At the SG4 level, CuAg₃ in #194 shows a volume of 15.4 A^3/atom.

According to r²SCAN, Al₄RuLaGe₂ in #123 has a L* (CIELAB colour) of 78, a CIELAB a* (+ red, − green) of 1, a CIE b* of 2 and a chroma (C*_ab) of 2.

At the r²SCAN level, Bi₄CaO₉ in #13 shows an electron m* (∥ b) of 0.67 mₑ, a m_e* (9° from c*) of 1.3 mₑ and a m_e* (9° from [100]) of 5.3 mₑ.

According to r²SCAN+rVV10 and r²SCAN, C4H12BKO12Sr in P1 has a wavenumber of the most intense infrared band of 3264 cm-1, an IR intensity of the most intense mode of 1949 km/mol, a summed IR intensity ΣI_IR of 20748 km/mol and a highest infrared-active longitudinal optical mode frequency of 3762 cm-1.

At the r²SCAN + SOC level, CuMnSc₂C in #123 shows an orbital moment μ_L of Cu for spins parallel to the c axis of -0.009 Bohr magnetons and a Cu orbital magnetic moment (spin quantization axis along a) of -0.005 Bohr magnetons.

At the HSE12s level, the point defect C_{O} (next to 1 Ta) in Ta₃CaBa₄O₁₂ in #229 (x_C = 8.33%) shows an electronic DOS in a window of about ±0.4 eV centered on the Fermi energy of 0.125 states/eV per atom.

At the HSE06 + SOC level, holes in alpha-TiNI in Pmmn shows a peak thermoelectric power factor per relaxation time at 300 K of 15 ×10¹⁰ W/(m K² s), a peak thermoelectric power factor per relaxation time at 600 K of 47 ×10¹⁰ W/(m K² s) and a peak thermoelectric power factor per relaxation time at 900 K of 85 ×10¹⁰ W/(m K² s).

According to r²SCAN+rVV10, a film of TiSe(101̄0) on LaZn(110) has a work of separation of 1.47 J/m^2, a d_min (film–substrate) of 2.78 Å and a work function difference (TiSe minus LaZn) of 0.86 eV.

According to r²SCAN, Nb₂Ba₃O₅S₂ in #139 has a V_zz(Nb) of -1.05 ×10²¹ V/m², a Nb quadrupolar asymmetry parameter η_Q of 0.00, a magnitude of e²qQ/h at the Nb site of 8.10 MHz, a Nb NQR frequency ν_NQR (highest line) of 1.35 MHz, a V_zz(S) of 4.61 ×10²¹ V/m² and a S quadrupolar asymmetry parameter η_Q of 0.00.

According to r²SCAN+rVV10 with HSE06 band edges, P-3m1 La2O2S(0001) on R-3c Al2O3(0001) has a valence band discontinuity ΔE_v (positive if higher in La₂O₂S) of 1.21 eV and a conduction band discontinuity ΔE_c (positive if higher in La₂O₂S) of -2.91 eV.

At the HSE06 level, Mg on Si's site next to interstitial H in β-Si3N4 in P63/m shows an acceptor level (0/-1) above E_v of 0.70 eV, an acceptor level (0/-1) below E_c of 5.07 eV, a transition level (-1/-3) above E_v of 4.67 eV and a transition level (-1/-3) below E_c of 1.10 eV.

At the r²SCAN level, Ga₂Co₃Fe₃ in #47 shows a shear modulus of 84.2 GPa, a Young's modulus of elasticity of 218 GPa, a Poisson's coefficient ν of 0.29, a theoretical density of 8.55 g/cc, a modulus of hydrostatic compression of 173 GPa and a universal elastic anisotropy (A_U) of 2.6.

According to r²SCAN+U, Bi2MnF12 in P1 (at 300 K) has a phonon frequency at 50% of cumulative κ_lat (grain size 100 nm) of 34 cm-1 and a phonon frequency at 90% of cumulative κ_lat (grain size 100 nm) of 228 cm-1.

According to r²SCAN+rVV10, a film of AlF₃(101̄4) on CuInSe₂(110) has a work of separation of 0.577 J/m^2, a d_min (film–substrate) of 2.23 Å and an interfacial dipole energy of 1.38 eV.

According to r²SCAN, B₃AlP₄ in #38 has an aggregate shear-wave velocity V_S of 6.247 km/s and an elastic-constant Debye temperature T_D of 853.5 K.

According to r²SCAN, the SnNa₂Se₂(100) surface in #13 has a surface energy of 0.15 J/m^2.

At the optB88-vdW level, the point defect Se_{Te} in BiYLaTe in #160 (1/7 substitution) (remark: doubtful: it includes the strain energy of another functional's geometry) shows a substitution energy E_sub of -0.65 eV.

According to r²SCAN+rVV10, NpSrBr₆ in #148 has a total magnetic moment per atom of 0.38 μ_B/atom.

At the PBEsol level, Zr₅CSb₃ in #193 shows an intrinsic resistivity at 300 K of 122.8 micro-ohm cm.

At the r²SCAN+rVV10 shifted to the HSE06 gap level, C₈H₇NO₃ in #7 shows a direct absorption onset at α = 1 μm⁻¹ of 4.05 eV, a calculated E_onset − E_g of 0.00 eV, a direct absorption onset at α = 10 μm⁻¹ of 4.06 eV, a direct-transition absorption coefficient α(589 nm) of 0.00 per μm and an ideal PCE at 0.5 μm absorber thickness (direct transitions only) of 0.0 %.

At the r²SCAN+U level, CoCa₂F₆ in #14 shows a bulk modulus K of 39 GPa.

At the r²SCAN level, Sr2BiAlS5 in Cmc21 shows a valence-band separation E_v1 − E_v2 of 0.06 eV.

According to LDA, HgRbCsO₂ in #107 has a calculated energy band gap of 1.96 eV.

At the r²SCAN level, Al₂Co₇Sc₃ in #166 shows a calculated energy band gap of 0.00 eV.

At the r²SCAN+rVV10 level, Sn₃SeS₃ in #11 shows an interband contribution to ε_2 at 0.5 eV of 1.9, an interband contribution to ε_2 at 0.75 eV of 2.0, an interband contribution to ε_2 at 1 eV of 1.4, an interband contribution to ε_2 at 1.25 eV of 2.7, an interband contribution to ε_2 at 1.5 eV of 3.7 and an interband contribution to ε_2 at 2 eV of 4.7.

At the r²SCAN level, the Na₂Si₂O₅(102̄) surface in #14 (Na-terminated, with 2 O beneath) shows a calculated forbidden gap width at the crystal surface of 4.50 eV.

According to r²SCAN+rVV10 with HSE06 band edges, SrF₂(110) on SnO₂(100) has a valence band discontinuity ΔE_v (positive if higher in SrF₂) of -1.77 eV and a conduction band discontinuity ΔE_c (positive if higher in SrF₂) of 4.45 eV.

At the PBEsol level, LiHSe in #160 shows a theoretical density of 3.193 g/cc, an average nearest-neighbor distance ⟨d_NN⟩ of 1.820 Å, an a of 4.218 Å, a cell parameter along the c axis of 8.799 Å and an avg. NN distance at the Li site (3 neighbors) of 2.473 Å.

At the r²SCAN+U+rVV10 level, Fe₂CeCl₈ in #12 shows a convex hull distance ΔE_hull of 140 meV per atom and a theoretical density of 2.98 g/cc.

At the SevenNet-l3i5 (machine-learned potential) level, NbBaO₃ in #194 shows a volume of 14.8 A^3/atom. When NbBaO3 (Pm-3m) is measured, the volume is 13.18 Å³/atom (diffraction).

At the r²SCAN+rVV10 with HSE06 band edges level, CuAl(001) on a ThOS(001) substrate (remark: this method failed a lab check: a barrier's change between two metals on one substrate) shows a barrier height Φ_Bn of -0.168 eV and a barrier height Φ_Bp of 2.02 eV.

According to r²SCAN, CoNiAl2 in P4/mmm has a calculated energy band gap of 0.00 eV.